We ran r²SCAN on monoclinic Ba3Pd4Al7 (C2/m, monoclinic) and found that its volume per atom is 22.9 Å³/atom.
When rhombohedral ordered Cd0.25Mg0.75S0.25Te0.75 (R3m, rhombohedral) is calculated with PET-MAD-S 1.6 (machine-learned potential), the volume per atom is 31.0 Å³/atom.
We ran HISS on orthorhombic Mg2Pd2Ga (Immm, orthorhombic) and found that its volume per atom is 17.4 Å³/atom.
We ran PBEsol on monoclinic Ca2O2Cl3 (C2/m, monoclinic) (uniaxial strain ε = -2% along [100]) and found that its volume per atom is 21.4 Å³/atom.
When MnIn6Cl8 (R-3) is calculated with r2SCAN+U+rVV10, the volume per atom is 28.8 Å³/atom.
When hexagonal PdPtH (P-6m2, hexagonal) is calculated with r2SCAN+rVV10, the volume per atom is 11.2 Å³/atom.
We ran r2SCAN+D3(BJ) on beta-Y2Si2O7 (C2/m) (+1.5% biaxial strain in the (100) plane) and found that its volume per atom is 13.2 Å³/atom. Experimentally, unstrained Y2Si2O7 (C2/m) has a volume of 12.92 Å³/atom (280 K, diffraction).
We ran r²SCAN on LuZn3GaO6 (R3m) and found that its volume per atom is 11.9 Å³/atom.
We ran r²SCAN on Gd2B3C2 (Cmmm) and found that its volume per atom is 12.4 Å³/atom.
When orthorhombic RbKAuAs (Ama2, orthorhombic) is calculated with PBEsol, the volume per atom is 30.4 Å³/atom.
When orthorhombic VPtB (Cmcm, orthorhombic) is calculated with PBEsol, the volume per atom is 11.0 Å³/atom.
When cubic Ba2BiTaO6 is calculated with r²SCAN, the volume per atom is 15.9 Å³/atom.
We ran r2SCAN+U on orthorhombic Cu2NpIrO8 (Cmmm, orthorhombic) and found that its volume per atom is 11.8 Å³/atom.
When MoRuB4 (P-6m2) is calculated with r²SCAN, the volume per atom is 9.2 Å³/atom.
When Sr3Ti2PbO9 (P-3m1) is calculated with r2SCAN+rVV10, the volume per atom is 12.8 Å³/atom.
When orthorhombic Ti5Ir (Cmmm, orthorhombic) is calculated with HSE06, the volume per atom is 16.1 Å³/atom.
When cubic Nb6MoRh (Pm-3, cubic) is calculated with r²SCAN, the volume per atom is 17.4 Å³/atom.
When B2Ga2Al3As7 (R3m) is calculated with PBEsol, the volume per atom is 20.1 Å³/atom.
We ran r2SCANh on Bi12In19IrO48 (P-1) and found that its volume per atom is 14.7 Å³/atom.
When tetragonal URu2Si2 (I4/mmm, tetragonal) is calculated with SevenNet-l3i5 (machine-learned potential) (remark: not the ground state), the volume per atom is 16.3 Å³/atom. In the lab, URu2Si2 (I4/mmm) shows a volume of 16.32 Å³/atom (diffraction).
We ran PBEsol on La3Al15Hf5O37 (Cc) (remark: doubtful: the cell isn't fully relaxed) and found that its volume per atom is 11.0 Å³/atom.
When Ti3V3MoFe (R3) (1 + 1 superlattice) is calculated with MACE-MPA-0 (machine-learned potential), the volume per atom is 14.3 Å³/atom.
When triclinic Pd4Au7 (P-1, triclinic) is calculated with r²SCAN, the volume per atom is 16.5 Å³/atom.
When orthorhombic LaNi (Cmcm, orthorhombic) is calculated with PET-OMat (a learned potential that was trained on PBE), at its own relaxed structure and not DFT's, the volume per atom is 22.7 Å³/atom.
We ran r²SCAN on orthorhombic Y2Pt4Al3 (Cmce, orthorhombic) and found that its volume per atom is 17.8 Å³/atom.
When FeCo2Zn (Fm-3m) is calculated with r²SCAN, the volume per atom is 11.4 Å³/atom.
We ran r²SCAN on rhombohedral Sc4AgGa2In (R-3m, rhombohedral) (at a pressure of 12 GPa) and found that its volume per atom is 17.9 Å³/atom.
We ran SevenNet-0 (machine-learned potential) on hexagonal NbTaAl (P63/mmc, hexagonal) and found that its volume per atom is 17.3 Å³/atom.
We ran r2SCANh on monoclinic Mg8Cd15Zn8PtO32 (C2/m, monoclinic) and found that its volume per atom is 11.2 Å³/atom.
We ran r2SCAN+rVV10 on Ba2AcAg5Se6 (C2/m) and found that its volume per atom is 26.5 Å³/atom.
We ran r²SCAN on B2 VRu (+1.5% equibiaxial strain in (110)) and found that its volume per atom is 13.5 Å³/atom. As measured, unstrained VRu (Pm-3m) has a volume of 13.50 Å³/atom (diffraction).
We ran PBEsol on rhombohedral CrGaF6 (R-3, rhombohedral) and found that its volume per atom is 11.7 Å³/atom.